Calculated properties

We ran GGA-PBEsol on Al2B2BaO7 (R32) and found that its electronic contribution to the dielectric constant is 2.54, its wavenumber of the lowest optical phonon at the Γ point is 37 cm⁻¹, its frequency of the highest optical mode at the Γ point (LO–TO splitting included) is 1384 cm⁻¹ and its dielectric factor 1/ε∞ − 1/ε0 in the Fröhlich coupling is 0.228. When Al2B2BaO7 (R32) is measured, the electronic permittivity is 2.46 (in the basal plane, square of the refractive index at the longest measured wavelength).
We ran r2SCAN meta-GGA on Na2AlBS4 (C2/c) and found that its electronic contribution to the dielectric constant is 4.18.
We ran r2SCAN meta-GGA on Cs4Na3Ac7O14 (R-3m) and found that its electronic contribution to the dielectric constant is 3.63, its wavenumber of the lowest optical phonon at the Γ point is 11 cm⁻¹, its frequency of the highest optical mode at the Γ point (LO–TO splitting included) is 448 cm⁻¹, its average frequency ω_avg of the polar lattice vibrations is 133 cm⁻¹ and its phonon contribution to the static relative permittivity is 16.5.
We ran r2SCAN meta-GGA on BiLiS2 (I4_1/amd) and found that its electronic contribution to the dielectric constant is 15.40, its wavenumber of the lowest optical phonon at the Γ point is -8 cm⁻¹ and its frequency of the highest optical mode at the Γ point (LO–TO splitting included) is 298 cm⁻¹.
When C4N4S4SrZn (C2) is calculated with r2SCAN meta-GGA, the electronic contribution to the dielectric constant is 3.04, the wavenumber of the lowest optical phonon at the Γ point is 40 cm⁻¹ and the frequency of the highest optical mode at the Γ point (LO–TO splitting included) is 2210 cm⁻¹.
We ran r2SCAN meta-GGA on Bi(IO3)3 (R-3) and found that its electronic contribution to the dielectric constant is 4.34.
When B2BeK2O5 (C2) is calculated with r2SCAN meta-GGA, the electronic contribution to the dielectric constant is 2.33, the wavenumber of the softest optical phonon is 66 cm⁻¹, the frequency of the highest optical mode at the Γ point (LO–TO splitting included) is 1472 cm⁻¹ and the dielectric factor 1/ε∞ − 1/ε0 in the Fröhlich coupling is 0.254.
When Lu3GaZr2F20 (Pmn21) is calculated with r2SCAN meta-GGA, the electronic contribution to the dielectric constant is 2.07, the wavenumber of the lowest optical phonon at the Γ point is 25 cm⁻¹ and the frequency of the highest optical mode at the Γ point (LO–TO splitting included) is 637 cm⁻¹.
We ran r2SCAN meta-GGA on (C2H8N)2(Br2)Br2 (C2/m) and found that its electronic contribution to the dielectric constant is 3.35.
When BaCuScTe3 (Cmcm) is calculated with r2SCAN meta-GGA, the electronic contribution to the dielectric constant is 9.61.
We ran r2SCAN meta-GGA on BCN (P3m1) and found that its electronic contribution to the dielectric constant is 4.96, its wavenumber of the lowest optical phonon at the Γ point is 438 cm⁻¹, its frequency of the highest optical mode at the Γ point (LO–TO splitting included) is 1299 cm⁻¹ and its average frequency ω_avg of the polar lattice vibrations is 1051 cm⁻¹.
We ran r2SCAN meta-GGA on RbTaMoO6 (P1) and found that its electronic contribution to the dielectric constant is 4.36, its wavenumber of the softest optical phonon is 20 cm⁻¹, its frequency of the highest optical mode at the Γ point (LO–TO splitting included) is 962 cm⁻¹, its max. principal BEC of Mo is 10.53 e and its maximum principal refractive index n_max is 2.13.
We ran r2SCAN meta-GGA on α-GeTe (R3m) and found that its electronic contribution to the dielectric constant is 37.40. When GeTe (R3m) is measured, the electronic permittivity is 36 (295 K).
We ran r2SCAN meta-GGA on rhombohedral strontium uranate and found that its electronic contribution to the dielectric constant is 5.63, its wavenumber of the lowest optical phonon at the Γ point is 126 cm⁻¹ and its frequency of the highest optical mode at the Γ point (LO–TO splitting included) is 751 cm⁻¹.
We ran r2SCAN meta-GGA on NbO2(ClO2) (Cc) and found that its electronic contribution to the dielectric constant is 4.28.
When F6NaScTl2 (Fm-3m) is calculated with r2SCAN meta-GGA, the electronic contribution to the dielectric constant is 2.88, the wavenumber of the softest optical phonon is 41 cm⁻¹ and the maximum vibrational wavenumber is 529 cm⁻¹.